Calculated properties

MnCu2GeTe2S2 (Fmm2) by r2SCAN -> shortest Cu–S distance 2.30 angstrom, shortest Ge–S distance 2.31 angstrom, shortest Mn–S distance 2.44 angstrom, shortest Ge–Te distance 2.57 angstrom
NbTa2TiC4(110) surface (P4mm), 8.8 Å thin film by r2SCAN (remark: doubtful) -> work function Φ 3.52 eV
KNaS (Pnma), interstitial H by r2SCAN with HSE06 band edges -> transition level ε(0/+) measured from the VBM 2.01 eV, transition level ε(0/+) measured down from the CBM 1.60 eV
ZrSc3As2 (P-4m2) by PBEsol -> wavenumber of the lowest-lying optical phonon at the Brillouin zone centre (negative if imaginary) 124.3 1/cm, phonon contribution to the basal-plane electrical resistivity at 300 K 38.34 μΩ·cm, phonon-limited electrical resistivity ρc at 300 K 106.3 μΩ·cm, e-ph coupling constant 0.359, electronic MFP λe (T = 300 K) 3.659 nm
ScVP2O8 (C2/m) by r2SCAN+U -> phonon cut-off frequency ν_max 1178 1/cm, highest LO phonon frequency at Γ 1178 1/cm, arithmetic mean of the phonon frequencies 502 1/cm, θD (from mean phonon frequency) 963 K, largest phonon DOS gap 192 1/cm, zero-point vibrational energy (ZPVE) 93.4 meV/atom
diamond-cubic germanium (Fd-3m), Si_{Ge}-P_{Ge} pair by HSE06 -> net spin moment at charge +1 0 μB
CaAlB3O7 (Cmme) by r2SCAN -> electron effective mass along the c axis 0.71 m_e, me*[100] 1.0 m_e, electron effective mass me* along the b direction 1.5 m_e
Th2Cu3K3S7 (Cmcm) by vdW-DF3-opt2 -> ΔHf -1.40 eV per atom
WHfCa2O6 (P2_1/c) by r2SCAN+U -> average Bader charge of Ca 1.60 e, average Bader charge of Hf 2.66 e, average Bader charge of W 2.49 e, average Bader charge of O -1.39 e
PuTbK2Te4 (P2/m) by r2SCAN+rVV10 shifted to the HSE06 gap (remark: 4f levels left out) -> calculated absorption onset energy minus bandgap 0.13 eV, photon energy hν at the 10 per micron onset of direct absorption 2.73 eV, α_dir(589 nm) 1.5 per μm, ideal solar cell efficiency for a 0.5 μm thick absorber with direct absorption only 19.9 %
Pd3Mn (Fm-3m) by r2SCAN -> spectral reflectance R(λ) at 450 nm 59 %, spectral reflectance R(λ) at 550 nm 60 %, spectral reflectance R(λ) at 633 nm 61 %, spectral reflectance R(λ) at 650 nm 61 %
CeNa8Si6O18 (R-3m) by r2SCAN -> electric field gradient (EFG) Vzz at cerium nuclei -13.8 ×10²¹ V/m², Ce quadrupolar asymmetry parameter ηQ 0.00, electric field gradient (EFG) Vzz at silicon nuclei -4.48 ×10²¹ V/m², Si quadrupolar asymmetry parameter ηQ 0.50
Ca4TiN4 (P-1), O on N's site, site 2i at 0.12 0.17 0.57 by HSE06 -> transition level ε(0/+) measured from the VBM 2.28 eV, transition level ε(0/+) measured down from the CBM 0.20 eV
TaNbNiPd (P4mm) by r2SCAN -> ΔHf -0.26 eV per atom
barium oxychloride (P6_3mc) by r2SCAN+rVV10 -> constant-volume specific heat (Cv, 298 K) 0.337 J g⁻¹ K⁻¹
InPt5P(101) surface (P4/mmm), terminated by Pt over Pt and Pt and, on the other side, terminated by Pt over Pt and InP by r2SCAN -> mean surface energy γ 1.71 J/m2, average of the principal surface stresses (mean of both faces, tension positive) 1.0 N/m
Ga9AgY2 (P4/mmm) by r2SCAN -> spectral reflectance R(λ) at 450 nm 75 %, spectral reflectance R(λ) at 550 nm 73 %, spectral reflectance R(λ) at 633 nm 72 %, spectral reflectance R(λ) at 650 nm 72 %
Ga5Ru6Ge (Cmmm) by r2SCAN -> calculated energy gap 0.00 eV
IrRbCs2Cl6 (Fm-3m) by r2SCAN+rVV10 -> me* 0.98 m_e
hexagonal close-packed magnesium by PBE0 -> a 3.197 angstrom, unit-cell edge length c 5.130 angstrom; vs observed: a = 3.209, c = 5.21 Å (hcp, 298 K)
ZnMg2O3 (P-3m1), Al_{Mg} defect by DD-RSH-CAM -> transition level ε(0/+) measured from the VBM 6.69 eV, transition level ε(0/+) measured down from the CBM 0.03 eV
CaAu4Ge (Pmma) by r2SCAN -> shortest Au–Ge distance 2.52 angstrom, Au–Au nearest-neighbor distance 2.79 angstrom, shortest Ca–Au distance 3.03 angstrom
cubic silver molybdate by r2SCAN (remark: without LO-TO splitting) -> highest-frequency Γ mode without LO–TO splitting 863 1/cm; vs observed: highest zone-centre phonon 872 cm⁻¹ (powder, 295 K, micro-Raman)
RuMn3 (Cmcm) by r2SCAN -> shear modulus 59 GPa, E-modulus 152 GPa